Formula & Space group & System & Theory & Remark & Result & experiment \\
\hline
Ba$_4$NiO$_6$ & R$\bar{3}$c, no. 167 & at 600 kelvin & r²SCAN+U & - & κ$_{ph}$ 1.6 W m-1 K-1; monoisotopic lattice thermal conductivity 1.6 W m-1 K-1; lattice thermal conductivity at a grain size of 100 nm 1.4 W m-1 K-1; lattice contribution to the thermal diffusivity 0.70 mm²/s; constant-volume volumetric heat capacity ρc_v 2.36 MJ/(m³ K); heat-capacity-weighted mean anharmonic linewidth relative to frequency (%) 5.5 & - \\
Cr$_2$OCl$_2$ & Fddd, no. 70 & - & r²SCAN+U & - & magnetic moment per atom 0.00 μ_B/atom & - \\
P6/mmm ThNi2(10-11) on R-3 CaSnF6(01-12) & - & - & r²SCAN+rVV10 & this method failed a lab check: work of separation & work per unit area to separate the interface into two free surfaces 2.64 J/m2 & - \\
Sc$_4$CoNi$_3$ & Pmm2, no. 25 & - & r2SCAN & doubtful: it includes the strain energy of another functional's geometry & ΔH$_f$ -0.36 eV/atom & - \\
Pt$_5$B & P2$_1$/c, no. 14 & - & r2SCAN & - & shortest Pt–B bond length 2.07 Å & - \\
C$_{12}$H$_{12}$CdN$_4$O$_5$S & P$\bar{1}$, no. 2 & - & r²SCAN+rVV10 & - & volume 10.7 Å3/atom & - \\
CaGaSn & P6$_3$/mmc, no. 194 & conduction-band electrons & HSE06+SOC & - & absolute Seebeck coefficient S(T = 600 K) at doping level N = 1e+18 cm⁻³ -24 uV/K; absolute Seebeck coefficient S(T = 600 K) at doping level N = 1e+19 cm⁻³ -24 uV/K; absolute Seebeck coefficient S(T = 600 K) at doping level N = 1e+20 cm⁻³ -27 uV/K; absolute Seebeck coefficient S(T = 600 K) at doping level N = 1e+21 cm⁻³ -35 uV/K & - \\
Ba$_2$HfZrN$_4$ & P4mm, no. 99 & - & r2SCAN & - & EFG V$_{zz}$ (Hf) 8.57 ×10²¹ V/m²; EFG asymmetry parameter η at the Hf site 0.00; Hf NQCC (absolute value) 698 MHz; highest Hf NQR frequency 150 MHz; EFG V$_{zz}$ (Zr) 2.50 ×10²¹ V/m²; EFG asymmetry parameter η at the Zr site 0.00 & - \\
NaCePo2 & R-3m & - & r²SCAN+rVV10 shifted to the HSE06 gap & - & n$_o$(589 nm) 2.94; refractive index at 589 nm for light polarized along c 2.73 & - \\
beta-NaFeO2-type lithium thiogallate & - & - & r²SCAN+rVV10 & - & K$_0$ 49 GPa & - \\
SrP$_3$ & C2/m, no. 12 & - & r²SCANh & - & theoretical minimum direct band gap 1.602 eV & - \\
ThCo$_2$GeC & Cmcm, no. 63 & - & r2SCAN & - & average Bader charge of Th 1.98 e; average Bader charge of Co -0.03 e; average Bader charge of Ge -0.52 e; average Bader charge of C -1.40 e & - \\
C$_{20}$H$_{24}$Br$_2$N$_8$O$_6$S$_2$ & P$\bar{1}$, no. 2 & - & r²SCAN+rVV10 & - & energy above the hull (EAH) 221 meV per atom; atomisation energy per atom 4.70 eV/atom; calculated density 1.79 g/cm3 & - \\
CoNi$_2$Sn$_4$ & C2/m, no. 12 & - & r2SCAN & - & average interband ε₂ between 800 and 2500 nm 27 & - \\
Fe2VO4 & C2/m & - & r²SCAN+U & - & ΔH$_f$ -1.94 eV/atom & - \\
TaFe2 & P63/mmc & - & r2SCAN & - & K$_0$ 194 GPa & - \\
Ti6AgIn5 & Cmmm & - & r2SCAN & metallic, and in good metals electrons carry most of the heat & ratio of bulk modulus to shear modulus 1.62; compressional wave velocity 5.10 km/s; transverse speed of sound 2.97 km/s; average elastic wave velocity v$_m$ 3.29 km/s; Θ$_D$ 368 K; minimal lattice thermal conductivity (k$_{min}$) 0.86 W m-1 K-1 & - \\
ScZrV$_2$Sb$_2$ & I4mm, no. 107 & - & PBEsol & - & single-crystal elastic constant C33 220.8 GPa; single-crystal elastic constant C44 48.43 GPa; Poisson's ratio ν$_H$ in the Hill approximation 0.304; polycrystalline longitudinal sound velocity 5.347 km/s; transverse elastic wave velocity in the polycrystal 2.840 km/s; elastic Debye temperature θ$_D$ 354.8 K & - \\
Lu$_5$GaS$_9$ & P$\bar{1}$, no. 2 & - & r2SCAN & - & volume 23.9 Å3/atom & volume 23.80 Å³/atom (293 K, diffraction) \\
Ba10Zr4TiS20 & I4/m & - & HSE06 & - & theoretical fundamental gap including spin–orbit effects 1.19 eV & - \\
SrNiZr2N4 & Cmcm & - & r2SCAN & - & EFG V$_{zz}$ (Sr) -4.74 ×10²¹ V/m²; EFG asymmetry parameter η at the Sr site 0.25; Sr NQCC (absolute value) 34.9 MHz; highest Sr NQR frequency 5.79 MHz; EFG V$_{zz}$ (Ni) -4.34 ×10²¹ V/m²; EFG asymmetry parameter η at the Ni site 0.10 & - \\
BaPtSn & P213 & - & r2SCAN & - & plasma frequency 2.2 eV; rms Fermi velocity √⟨v_F²⟩ 0.54 ×10⁶ m/s; logarithmic average phonon frequency ω$_{log}$ 8.2 meV; ħω̄_2 11 meV; λ⟨(ħω)²⟩ 20 meV²; phonon energy at 50% of the integrated e-ph coupling strength λ 8.7 meV & - \\
monolayer h-BN on Pt(111) & - & - & r²SCAN+rVV10 with HSE06 band edges & - & φ$_{Bn}$ 3.921 eV; φ$_{Bp}$ 1.70 eV & - \\
CrCo$_2$Zn & P4/mmm, no. 123 & - & r2SCAN & - & EFG V$_{zz}$ (Cr) -2.30 ×10²¹ V/m²; EFG asymmetry parameter η at the Cr site 0.39; Cr NQCC (absolute value) 8.36 MHz; highest Cr NQR frequency 4.29 MHz; EFG V$_{zz}$ (Co) -2.45 ×10²¹ V/m²; EFG asymmetry parameter η at the Co site 0.87 & - \\
ScAg$_4$Zn$_5$ & P4/mmm, no. 123 & - & r2SCAN & - & average Bader charge of Sc 1.39 e; average Bader charge of Ag -0.32 e; average Bader charge of Zn -0.02 e & - \\
Mn4As3 & C2/m & - & r2SCAN & the magnetic order is undecided & magnetic moment per atom 0.60 μ_B/atom & - \\
Cu$_6$TaNbSe$_8$ & F$\bar{4}$3m, no. 216 & at 300 kelvin & r2SCAN & - & κ$_{ph}$ 5.8 W m-1 K-1; monoisotopic lattice thermal conductivity 5.8 W m-1 K-1; lattice thermal conductivity at a grain size of 100 nm 2.4 W m-1 K-1; lattice contribution to the thermal diffusivity 3.4 mm²/s; constant-volume volumetric heat capacity ρc_v 1.72 MJ/(m³ K); heat-capacity-weighted mean anharmonic linewidth relative to frequency (%) 1.9 & - \\
LaSbS$_2$Br$_2$ & P2$_1$/c, no. 14 & v$_{La}$, reduced coordinates (0.38, 0.62, 0.26), position 4e & r²SCAN+rVV10 with HSE06 band edges & further charges may be stable & (+/-) transition level above the valence band 0.74 eV; (+/-) transition level below the conduction band 2.25 eV; (-/3-) transition level above the valence band 1.60 eV; (-/3-) transition level below the conduction band 1.39 eV & - \\
C$_{14}$H$_{12}$N$_2$O & P$\bar{1}$, no. 2 & - & r²SCAN+rVV10 & - & effective hole mass along a direction 4° from the a axis 3.7 m₀; hole effective mass perpendicular to the ab plane 22 m₀; effective mass of holes at 4° to the ac-plane normal 29 m₀ & - \\
PdSO$_3$ (palladium sulfite) & P2$_1$/m, no. 11 & - & r²SCAN+rVV10 & - & shear elastic modulus 24 GPa; elastic modulus (E) 62 GPa & - \\
Rb$_4$AuBrCl$_2$ & I4/mmm, no. 139 & - & r²SCAN+rVV10 & - & per-atom electron population of the occupied Cl(3p) states 5.8; barycentre of the filled part of the Cl 3p band referenced to the valence band edge E$_v$ -1.63 eV & - \\
Sc$_2$ZrRu$_5$B$_2$ & P4/mbm, no. 127 & - & r2SCAN & - & ρ × λ (worst axis) 23.6 ×10⁻¹⁶ Ω m² & - \\